Simulation summary

When Co5Mo7N12 (P-31m) is calculated with r²SCAN, the V/N is 10 Å³ per atom. When BaAlGeH (P3m1) is calculated with HSE, the V/N is 21 Å³ per atom. Measurements on BaAlGeH (P3m1) find a volume of 21.32 Å³/atom (300 K, diffraction). We ran HSE on NaBeBP2 (I-4m2) and found that its computed bandgap energy is 1.0 eV. When zinc blende BP (F-43m) is calculated with PBE+D4, the V/N is 11 Å³ per atom. In experiments on it, the volume is 11.77 Å³/atom (diffraction).